Crystal  Space group  Theory  Remark  Bulk modulus K [GPa]  experimental value
Ga₂AlAsTe₃  Cm, no. 8  r²SCAN  -  40  -
PdPtAgSb  F4̄3m, no. 216  r²SCAN  -  147  -
ordered Sn₀.₇₅Ge₀.₂₅Se  Pm, no. 6  r2SCAN+rVV10  -  30  -
In₅GaNP₄As  R3, no. 146  GGA-PBEsol  -  74  -
CaAg2GeF8  P2/m  r²SCAN  -  32  -
Cs2AgAuTe2  P-6m2  PET-MAD-S 1.6 (machine-learned potential)  -  25  -
PdPt₂P₆  P2₁/c, no. 14  r2SCAN+rVV10  -  183  -
La₆CrO₁₂  R3̄, no. 148  r²SCAN  -  128  -
SrYIn  P4/nmm, no. 129  r²SCAN  -  32  -
BaCu₂Ge  C2/m, no. 12  GGA-PBEsol  -  59  -
MnCr₅  Cmmm, no. 65  PET-OMat-S (machine-learned potential)  -  181  -
SrTiRh  P4/nmm, no. 129  r²SCAN  -  28  -
Fe₅Co₅Al₆Si₄  P4/m, no. 83  r²SCAN  -  216  -
HfPdCu4  F-43m  PET-OMat-S (machine-learned potential)  -  152  -
PbY₂SnTa₂O₁₂  P2/c, no. 13  r²SCAN  -  131  -
TlMnF6  R-3  GGA-PBEsol  -  4  -
AgAlTeSe  I212121  r2SCAN+rVV10  -  53  -
Cu₃SbTeS₃  R3m, no. 160  GGA-PBEsol  -  67  -
Li₂La₂Si₃  Cmcm, no. 63  r²SCAN  -  66  -
Fe₃GaSi₂  P6/mmm, no. 191  r²SCAN  -  150  -
La₂Ag₂O₂TeSe  P4mm, no. 99  r²SCAN  -  71  -
Mg2Ir2Ga  Immm  r²SCAN  -  128  -
Ba6Sb2PN  P21/c  r2SCAN+rVV10  -  34  -
BaAl₂O(BO₃)₂  R32, no. 155  r²SCAN  -  96  -
TaVSi₂  R3̄m, no. 166  PET-MAD-S 1.6 (machine-learned potential)  -  152  -
Ti2TaTe6  C2/m  r2SCAN+rVV10  -  32  -
NbNi4Pd  F-43m  r²SCAN  -  232  -
Cu₄TiTe₄  I4̄2m, no. 121  r²SCAN  -  57  -
Mg₃Ir₂PdIn₃  P6̄2m, no. 189  r²SCAN  -  110  -
Cr5Rh  P4/mmm  r²SCAN  doubtful  128  -
AlBO₃  C2/m, no. 12  r²SCAN  -  256  AlBO3 (R-3c): bulk modulus 207.2 GPa (synchrotron powder XRD in a diamond anvil cell at room temperature)
ScAuAg₂  P4mm, no. 99  GGA-PBEsol  -  115  -